Formula  Symmetry  Functional  Result  lab value
RhSc3O6  R3, no. 146  r²SCAN+rVV10  density 4.89 g/cm³; energy above competing phases 54 meV/atom; cohesive energy 6.67 eV/atom  -
Tl2Hg2Mn  C2/m, no. 12  r2SCAN  density 11.56 g/cm³; energy above competing phases 104 meV/atom; cohesive energy 1.58 eV/atom; states at Fermi level 0.42 per eV per atom  -
CoO2  Pna21, no. 33  r²SCAN+U  density 2.71 g/cm³; energy above competing phases 381 meV/atom  -
ThIrAs  F-43m  PBE  density 11.65 g/cm³; cohesive energy 6.39 eV/atom; states at Fermi level 0.05 per eV per atom  -
Sr5PdZn4  P-1  r2SCAN  density 4.39 g/cm³; cohesive energy 2.19 eV/atom; states at Fermi level 0.66 per eV per atom  -
InNb3  Pm-3n, no. 223  PBEsol  density 8.995 g/cm³; mean distance to the nearest neighbour 2.706 Å; lattice constant a 5.257 Å; mean distance from the In site to its 12 nearest neighbours 2.939 Å  a = 5.3 Å (powder)
Na3CuFe2O6  C2/m  r²SCAN+U  density 4.51 g/cm³; energy above competing phases 21 meV/atom  -
PdK2C2  P63/mmc, no. 194  r2SCAN  density 2.93 g/cm³; energy above competing phases 47 meV/atom; cohesive energy 4.22 eV/atom  -
NbLi2O3  C2/m, no. 12  r²SCAN+D4  density 4.53 g/cm³  -
Cu3VSe4  P-43m  r2SCAN  density 5.32 g/cm³; energy above competing phases -126 meV/atom; cohesive energy 3.88 eV/atom  -
Ta2InS4  P3m1, no. 156  r²SCAN+rVV10  density 7.10 g/cm³; energy above competing phases 50 meV/atom; cohesive energy 5.59 eV/atom; states at Fermi level 0.45 per eV per atom  -
Au2Nb  P6/mmm, no. 191  r2SCAN  density 15.66 g/cm³; cohesive energy 4.59 eV/atom; states at Fermi level 0.27 per eV per atom  -
UCu2Ba2S5  C2/m, no. 12  r2SCAN  density 5.66 g/cm³; cohesive energy 4.92 eV/atom  -
PbY3C  Pm-3m, no. 221  PBEsol  density 7.048 g/cm³; mean distance to the nearest neighbour 2.629 Å; lattice constant a 4.856 Å; mean distance from the Y site to its 2 nearest neighbours 2.428 Å  -
TiFeF8  P-1, no. 2  r²SCAN+U+rVV10  density 3.47 g/cm³; energy above competing phases 43 meV/atom  -
CsAu2Ge2  I4/mmm  PBE  density 7.56 g/cm³; energy above competing phases 71 meV/atom; cohesive energy 3.01 eV/atom; states at Fermi level 0.40 per eV per atom  -